| Formula | Symmetry | System | Functional | Remark | Result | measured |
|---|---|---|---|---|---|---|
| Sr3YB3O9 | R-3 | free carriers (electrons) | HSE06 + spin-orbit coupling | - | Seebeck coefficient S at T = 900 K and doping concentration 1e+18 cm⁻³ -553 μV K⁻¹; Seebeck coefficient S at T = 900 K and doping concentration 1e+19 cm⁻³ -356 μV K⁻¹; Seebeck coefficient S at T = 900 K and doping concentration 1e+20 cm⁻³ -171 μV K⁻¹; Seebeck coefficient S at T = 900 K and doping concentration 1e+21 cm⁻³ -42 μV K⁻¹ | - |
| Cd3HgTe4 | P-4m2 | - | r2SCAN+rVV10 and r2SCAN | - | centre wavenumber of the strongest Raman band 75 cm^-1; percent of the area under the Raman spectrum due to the strongest band 25; absolute Raman scattering efficiency of the strongest line 250 ×10⁻⁹ per cm per sr; total Raman scattering efficiency 1000 ×10⁻⁹ per cm per sr; mean optical dielectric constant 8.76 | - |
| HgMg7O8 | Pmmm | - | DFT-PBEsol | - | minimum optical phonon frequency ω_min at the Γ point (imaginary modes negative) 79.13 cm^-1; mean clamped-ion dielectric constant 3.842; mean phonon thermal conductivity κ_ph at a temperature of 300 K 5.549 W m-1 K-1; mean κ_lat of the monoisotopic crystal at T = 300 K 5.651 W m-1 K-1; n_avg (long-wavelength limit, mean over directions) 1.960 | - |
| HoNbO4 | C2/c | - | DFT (r2SCAN) | without LO-TO splitting | maximum zone-center phonon frequency (no LO-TO splitting) 813 cm^-1 | highest zone-centre phonon 814 cm⁻¹ (fergusonite, monoclinic, powder, Raman) |
| Cu2Ag5 | C2/m | neutral missing copper atom, 35-atom cell, Cu-rich | hybrid DFT (HSE06) | doubtful: it includes the strain energy of another functional's geometry | ΔE_f 0.44 eV | - |
| Pa2Ba3As2O5 | I4/mmm | - | r2SCAN shifted to the HSE06 gap | - | calculated absorption onset energy minus bandgap 0.59 eV; direct absorption onset at α = 10 μm⁻¹ 2.49 eV; direct-transition absorption coefficient α(589 nm) 0.74 per μm; limiting efficiency of a 0.5-micrometre-thick solar cell based on the direct absorption spectrum 18.1 % | - |
| AuCa2SrN | P4/mmm | - | DFT (r2SCAN) | - | minimum calcium–nitrogen bond distance d_min 2.39 Å; minimum strontium–nitrogen bond distance d_min 2.61 Å; minimum strontium–gold bond distance d_min 3.39 Å | - |
| Ir4LaCsSi4 | P4/nmm | - | DFT (r2SCAN) | - | volume per atom 21.1 Å3/atom | - |
| NaAg3TiTe4 | P-43m | - | DFT (LDA) | doubtful: it includes the strain energy of another functional's geometry | formation enthalpy -0.37 eV per atom | - |
| PoSe | P1 | - | r2SCAN+rVV10 | - | mean net atomic charge of Po from Bader analysis 0.38 e; mean net atomic charge of Se from Bader analysis -0.38 e | - |
| PoSe3 | Im-3m | +1.5% biaxial strain in the (001) plane | DFT-PBEsol | - | volume per atom 25.7 Å3/atom | - |
| Be4B contact to 3C-SiC (110) | - | - | DFT (r2SCAN) | - | specific interfacial energy 2.36 J m-2 | - |
| Ni5MnSe | P4/mmm | - | DFT (r2SCAN) | - | ρλ along the worst axis 62.3 ×10⁻¹⁶ Ω m² | - |
| Cu3RhCa2 | R-3m | - | DFT (r2SCAN) | - | bare Drude plasma energy 4.07 eV; first (lowest) plasmon energy 9.91 eV; localised surface plasmon Q factor (−ε_1/ε_2) for 633 nm light 0.37; opaque-surface solar absorptance α_sol 37 %; daylight transmission at 10 nm thickness 24 %; width of the energy range where the principal components of Re ε differ in sign 0.00 eV | - |
| Y4InSn3 | Pmm2 | - | DFT (r2SCAN) | - | ω_p 3.28 eV; root-mean-square Fermi velocity 4.47 ×10⁵ m/s; electrical resistivity times electron MFP 21.3 ×10⁻¹⁶ Ω m²; lowest plasma frequency ω_p 2.06 eV; largest principal plasma frequency 4.72 eV; ρλ product along the best axis 10.1 ×10⁻¹⁶ Ω m² | - |
| Sn2PtRuNb2 | I-42d | at 300 K | DFT (r2SCAN) | - | ω at 50% κ_ph accumulation 54 cm^-1; ω at 90% κ_ph accumulation 136 cm^-1 | - |